- GaY4Te2Se (space group P2/m, monoclinic): r²SCAN+rVV10 average partial charge on yttrium by Bader partitioning 1.67 e, average partial charge on gallium by Bader partitioning -2.19 e, average partial charge on tellurium by Bader partitioning -1.46 e, average partial charge on selenium by Bader partitioning -1.59 e
- Mg4V2O9 (space group P-3c1): r²SCAN percent a-axis strain at 1% volumetric strain 0.31, per cent change in c-axis length for a unit-cell volume change of 1 per cent 0.37
- AlZnY2 (space group Amm2, orthorhombic): PBEsol frequency of the lowest Γ-point optical mode (negative values denote imaginary frequencies) 116.2 1/cm
- Li3PaSn2S6 (space group C2/m): r²SCAN shifted to the HSE06 gap calculated absorption edge offset above Eg 0.56 eV, photon energy at which the direct absorption coefficient reaches 10 μm⁻¹ 2.73 eV, direct optical absorption coefficient α at λ = 589 nm 0.27 per μm, ideal PCE at 0.5 μm absorber thickness (direct transitions only) 13.2 %
- GaZn3Mn4Ge4 (space group Amm2, orthorhombic): PET-OMat-S (machine-learned potential) frequency of the lowest Γ-point optical mode (negative values denote imaginary frequencies) 87.17 1/cm
- Nb3ZrS8 (space group P-3m1, trigonal): r²SCAN+D3(BJ) frequency of the lowest Γ-point optical mode (negative values denote imaginary frequencies) 104.0 1/cm
- Ni2FeMn3 (space group P4/mmm, tetragonal): MACE-MPA-0 (machine-learned potential) bulk modulus K 140 GPa
- Ga2Zn2Au5 (space group C2/m, monoclinic): r²SCAN (remark: metallic, and in good metals electrons carry most of the heat) Pugh's ductility index (B/G) 5.76, longitudinal sound velocity vL 3.00 km s⁻¹, transverse speed of sound 1.13 km s⁻¹, average speed of sound 1.28 km s⁻¹, Debye temperature (ΘD) 145 K, κL,min 0.42 W/(m K)
- Cs2NO3Br (space group Imm2, orthorhombic): rev-vdW-DF2 ρ_calc 3.92 g/cm^3, E_hull (compound itself excluded from the hull) 24 meV atom⁻¹
- GaIn2Te3 (space group P-3m1, trigonal), (0001)-plane biaxial strain: +2%: PBEsol electrical resistivity at 300 K 26.2 μΩ·cm
- La4Ir2Se (space group R-3m): r²SCAN+rVV10 σ_abs/V for a small spherical nanoparticle in water at λ = 400–700 nm 15 μm²/μm³, σ_abs/V for a small spherical nanoparticle in water at λ = 700–1350 nm 6.6 μm²/μm³
- Rh2MoTi3 (space group P4/mmm, tetragonal): PBEsol electronic density of states near the Fermi level (within about 0.2 eV) 0.692 states/eV per atom, G_VRH 58.65 GPa, E_VRH 160.3 GPa, elastic constant C11 274.3 GPa, elastic constant C12 197.2 GPa, elastic constant C13 130.8 GPa
- ErTiSi (space group P4/nmm), (101) surface, ending in Er over Er and, on the other side, ending in Ti over 2 Si: r²SCAN average surface energy 1.86 J m-2, azimuthally averaged mean surface stress (tensile > 0) 0.6 N/m
- Ta3TiC2Pb2 (space group P3m1, trigonal): PET-OMat-S (machine-learned potential) ΔEf -0.32 eV per atom
- AgAlS2 (space group Amm2): r²SCAN ΔEf -0.75 eV per atom
- V2Sc2Ge2N (space group I4/mmm, tetragonal): r²SCAN modulus of rigidity 72.8 GPa, tensile modulus 179 GPa, Poisson's coefficient ν 0.23, ρ_calc 5.28 g/cm^3, K 111 GPa, Ranganathan–Ostoja-Starzewski anisotropy index 0.22
- Ta3W2Ru (space group P4/mmm), (110) surface, 4.5 Å film: vdW-DF2 (remark: doubtful) electronic density of states near the Fermi level (within about 0.2 eV) 1.285 states/eV per atom
- AgLiCl2 (space group R-3m, rhombohedral): r²SCAN+rVV10 atomic volume 18.8 Å³ per atom
- As2Te2S (space group R-3m, rhombohedral): HSE06 with spin–orbit coupling σaa/τ at zero doping and T = 600 K 0.0040 ×10¹⁸ per Ω m s, σaa/τ at zero doping and T = 900 K 0.11 ×10¹⁸ per Ω m s, c-axis electrical conductivity per relaxation time σ/τ of the undoped material at 600 K 0.0012 ×10¹⁸ per Ω m s, c-axis electrical conductivity per relaxation time σ/τ of the undoped material at 900 K 0.034 ×10¹⁸ per Ω m s
- TiCr3GaSe8 (space group R3m, rhombohedral), T = 600 K: r²SCAN frequency ω at which the normalized cumulative κL of 100 nm grains reaches 50% 51 1/cm, frequency ω at which the normalized cumulative κL of 100 nm grains reaches 90% 103 1/cm
- Gd4Ca3O9 (space group R3, rhombohedral): r²SCAN effective hole mass parallel to the ab plane 8.5 m₀, c-axis hole effective mass 6.7 m₀
- β-MgMoO4 (space group C2/m): HSE06 (remark: doubtful: it includes the strain energy of another functional's geometry) ΔEf -2.31 eV per atom [lab value: formation enthalpy -1400 kJ/mol, or -2.419 eV/atom (298 K, Kubaschewski's thermochemical tables)]
- GaRhNiTa (space group I-4m2, tetragonal): r²SCAN with spin–orbit coupling μ_orb of Ni (spins ∥ c) 0.065 μ_B, μ_orb of Rh (spins ∥ c) 0.019 μ_B, Ta orbital moment for magnetization along the a axis -0.011 μ_B, Ni orbital moment for magnetization along the a axis 0.047 μ_B
- CaS2C2N2 (space group C2/c, monoclinic), phosphorus substitutional on sulfur (P_S): r²SCAN with HSE06 band edges (+2/+1) double donor level above the valence band 0.36 eV, (+2/+1) double donor level below the conduction band 4.24 eV, (+1/0) donor level above the valence band 1.10 eV, (+1/0) donor level below the conduction band 3.50 eV, (0/-1) acceptor level above the valence band 2.16 eV, (0/-1) acceptor level below the conduction band 2.44 eV